Calculated properties

Within DFT (r2SCAN), the (10-12) surface of BaSr2O3 [P-3m1] (ending in BaSr2O3 over BaSr2O3, from the bulk band edges) is found to have a surface electron affinity of 0.64 eV.
Within r²SCAN+U, a (010)-oriented surface of AgFeV2O7 [#2] (terminated by O over AgFeO2, O and O, from the bulk band edges) is found to have a surface electron affinity of 4.62 eV.
A (110)-oriented surface of Ga2Ge2O7 [#12] (terminated by 2 O over Ga, from the bulk band edges) was studied in hybrid DFT (HSE06), where its surface electron affinity equals 4.97 eV.
Within hybrid DFT (HSE06), the (01-12) surface of Al6Ge5 [R-3c] (ending in Al over Ge, from the bulk band edges) is found to have a surface electron affinity of 4.08 eV.
A (110)-oriented surface of sodium chloride (terminated by NaCl over NaCl, from the bulk band edges) was studied in DFT (r2SCAN), where its surface electron affinity equals 1.07 eV. Measurements on NaCl (Fm-3m) find a surface electron affinity of 0.8 eV (published photoelectric threshold minus luminescence-excitation gap).
A (110)-oriented surface of MgZn3F8 [#8] (terminated by F over F and Mg, from the bulk band edges) was studied in DFT (r2SCAN), where its surface electron affinity equals 3.39 eV.
A (10-11)-oriented surface of rhombohedral aluminum carbide (terminated by Al over C, Al and C, from the bulk band edges) was studied in DFT (r2SCAN), where its surface electron affinity equals 2.69 eV.
The (11-20) surface of BiSF [P63mc] (8.1 Å film) was studied in HISS, where its surface electron affinity equals 3.27 eV.
A (111)-oriented surface of double perovskite barium dysprosium niobate (terminated by a half-occupied layer of Dy over BaO3, from the bulk band edges) was studied in hybrid DFT (HSE06) (remark: 4f levels left out), where its surface electron affinity equals -0.72 eV.
Within hybrid DFT (HSE06), a (10-1)-oriented surface of Ca4GaNbO8 [#14] (terminated by NbO2 over Ca, from the bulk band edges) is found to have a surface electron affinity of 2.15 eV.
Within hybrid DFT (HSE06), the (001) surface of Ge7Si25 [P1] (ending in GeSi3 over GeSi3 and 4 Si, from the bulk band edges) is found to have a surface electron affinity of 4.25 eV.
A (100)-oriented surface of HgCdTe2 [#31] (terminated by HgCdTe2 over HgCdTe2, from the bulk band edges) was studied in hybrid DFT (HSE06), where its surface electron affinity equals 4.67 eV.
Within hybrid DFT (HSE06), a (2-1-13)-oriented surface of Ca2Ti7O16 [#148] (terminated by 5 O over 3 O, from the bulk band edges) is found to have a surface electron affinity of 3.66 eV.
A (010)-oriented surface of cesium yttrium pyrophosphate [#14] (terminated by O over O, O and O, from the bulk band edges) was studied in hybrid DFT (HSE06), where its surface electron affinity equals 1.28 eV.
A (100)-oriented surface of Sr6Y2Al4O15 [#5] (terminated by Sr over O, from the bulk band edges) was studied in DFT (r2SCAN), where its surface electron affinity equals -1.88 eV.
Within r²SCAN+rVV10, a (10-1)-oriented surface of hafnium triselenide [#11] (terminated by Se over 2 Se, from the bulk band edges) is found to have a surface electron affinity of 4.81 eV.
Within DFT (r2SCAN), the (001) surface of Li5NbO5 [C2/m] (ending in half a plane of Li over Li and O, from the bulk band edges) is found to have a surface electron affinity of 0.86 eV.
Within HSE12s, the (001) surface of AlSiP3 [Pnma] (9.1 Å film) is found to have a surface electron affinity of 4.82 eV.
Within r²SCAN+rVV10, a (11-1)-oriented surface of C4H4N4O2Zn [#14] (terminated by a half-occupied layer of O2H2 over N, from the bulk band edges) is found to have a surface electron affinity of 2.40 eV.
Within HISS, a (11-20)-oriented surface of Li4SrAs2 [#166] (6.6-Å-thick slab) is found to have a surface electron affinity of 2.99 eV.
A (01-11)-oriented surface of Sr3MnSi2O8 [#164] (terminated by a half-occupied layer of Sr over O, from the bulk band edges) was studied in hybrid DFT (HSE06), where its surface electron affinity equals -1.07 eV.
Within r²SCAN+rVV10, a (110)-oriented surface of MgHg2CdTe4 [#121] (terminated by Hg2Te2 over MgCdTe2, from the bulk band edges) is found to have a surface electron affinity of 4.81 eV.
Within DFT (r2SCAN), the (0001) surface of Ga2Al4O9 [P-3c1] (ending in Al over 3 O and Al, from the bulk band edges) is found to have a surface electron affinity of 1.21 eV.
Within DFT (r2SCAN), a (001)-oriented surface of CaZnO2 [#62] (16.0-Å-thick slab) is found to have a surface electron affinity of 4.23 eV.
Within hybrid DFT (HSE06), the (010) surface of C10H18Cu2N4O10 [P-1] (ending in half a plane of H over O, 2 H, half a plane of H and NO, from the bulk band edges) is found to have a surface electron affinity of 2.13 eV.
The (001) surface of CsAuTeSe2 [C2/c] (7.3 Å film) was studied in DFT (r2SCAN), where its surface electron affinity equals 3.18 eV.
Within hybrid DFT (HSE06), a (310)-oriented surface of BeCN2 [#122] (terminated by Be over N, from the bulk band edges) is found to have a surface electron affinity of 2.04 eV.
Within DFT (r2SCAN), the (010) surface of AgSbSO2F6 [P21/c] (ending in O (out of SO) over F, F, O, S (out of SO) and 2 F, from the bulk band edges) is found to have a surface electron affinity of 5.41 eV.
A (011)-oriented surface of phosphorus heptabromide [#62] (terminated by a half-occupied layer of Br over Br, Br, PBr, Br, Br, PBr, Br, Br, 2 Br and Br, from the bulk band edges) was studied in r²SCAN+rVV10, where its surface electron affinity equals 4.63 eV.
The (100) surface of Sn4Se3S [Pm] (ending in Sn over Se, from the bulk band edges) was studied in hybrid DFT (HSE06), where its surface electron affinity equals 3.58 eV.
A sheet of Po3Bi2 was studied in TM, where its electron affinity equals 4.35 eV.
A (0001)-oriented surface of GST-427 [#166] (terminated by Te over Sb, from the bulk band edges) was studied in hybrid DFT (HSE06), where its surface electron affinity equals 3.95 eV.